We ran PBEsol on RuMoTaTi (#99) and found that its bulk resistivity at room temperature is 12.3 μΩ-cm.
We ran r2SCAN on Hf4CN3 (#221) and found that its bulk resistivity at room temperature is 15.0 μΩ-cm.
We ran r2SCAN on La8AsSe3S4 (R-3m) and found that its bulk resistivity at room temperature is 37.0 μΩ-cm.
When AlAgIrMg (#216) is calculated with PBEsol, the bulk resistivity at room temperature is 5.9 μΩ-cm.
We ran r2SCAN on In2NiTb (#63) and found that its bulk resistivity at room temperature is 25.6 μΩ-cm.
When HfNbGaC (P-3m1) is calculated with r2SCAN, the bulk resistivity at room temperature is 39.8 μΩ-cm.
We ran r2SCAN on L12 AlZr3 and found that its bulk resistivity at room temperature is 37.0 μΩ-cm. When it is measured, the resistivity is 93 μΩ cm (293 K).
We ran r2SCAN on Mg2PtPd (I4/mmm) and found that its bulk resistivity at room temperature is 3.1 μΩ-cm.
When Ga2Zn2ScSr (#164) is calculated with PBEsol, the bulk resistivity at room temperature is 23.7 μΩ-cm.
We ran PBEsol+SOC on Al3Pt2 (#164) and found that its bulk resistivity at room temperature is 7.0 μΩ-cm.
When HfTaNbCu (F-43m) is calculated with PBEsol, the bulk resistivity at room temperature is 23.0 μΩ-cm.
We ran PBEsol+SOC on Sc3Sb2Te (#194) and found that its bulk resistivity at room temperature is 27.0 μΩ-cm.
When W2Rh3Zn (P4/mmm) is calculated with PBEsol, the bulk resistivity at room temperature is 10.3 μΩ-cm.
We ran PBEsol+SOC on titanium diantimonide (TiSb2) (#140) and found that its bulk resistivity at room temperature is 49.0 μΩ-cm.
We ran PBEsol on CuNi3 (#47) and found that its bulk resistivity at room temperature is 2.4 μΩ-cm.
We ran PBEsol on AlTi2 (#194) and found that its bulk resistivity at room temperature is 54.1 μΩ-cm.
We ran PBEsol on Os4TaHfSc2 (#123) and found that its bulk resistivity at room temperature is 3.9 μΩ-cm.
We ran PBEsol on hexagonal niobium diboride and found that its bulk resistivity at room temperature is 8.5 μΩ-cm. Experimentally, NbB2 (P6/mmm) has a resistivity of 12 μΩ cm (295 K, handbook value).
When IrV2C (#160) is calculated with PBEsol, the bulk resistivity at room temperature is 21.1 μΩ-cm.
We ran r2SCAN on Y5Ge4 (#64) and found that its bulk resistivity at room temperature is 110.0 μΩ-cm.
We ran r2SCAN on Ti2PdS4 (#12) and found that its bulk resistivity at room temperature is 83.0 μΩ-cm.
When ZnAgCuPt (#99) is calculated with r2SCAN, the bulk resistivity at room temperature is 5.1 μΩ-cm.
We ran PBEsol+SOC on Ir2Mg4GeSi (#187) and found that its bulk resistivity at room temperature is 13.0 μΩ-cm.
We ran PBEsol on ZrTiSi2 (Pmc21) and found that its bulk resistivity at room temperature is 21.8 μΩ-cm.
We ran PBEsol+SOC on Sc4C2SbSe (#187) and found that its bulk resistivity at room temperature is 59.0 μΩ-cm.
We ran PBEsol+SOC on breithauptite (nickel antimonide) (#194) and found that its bulk resistivity at room temperature is 8.9 μΩ-cm.
When MoWN2 (#156) is calculated with PBEsol, the bulk resistivity at room temperature is 55.7 μΩ-cm.
When V2SiC (#194) is calculated with r2SCAN, the bulk resistivity at room temperature is 22.2 μΩ-cm.
We ran PBEsol+SOC on Zr4Sb2AsP (#164) and found that its bulk resistivity at room temperature is 37.0 μΩ-cm.
We ran r2SCAN on Ti3WC4 (#139) and found that its bulk resistivity at room temperature is 28.9 μΩ-cm.
When TaHfNbC3 (#44) (on the lattice of VHfTaC3) is calculated with r2SCAN, the bulk resistivity at room temperature is 15.4 μΩ-cm.
We ran r2SCAN on L12 Cu3Ag (Pm-3m) and found that its bulk resistivity at room temperature is 2.5 μΩ-cm.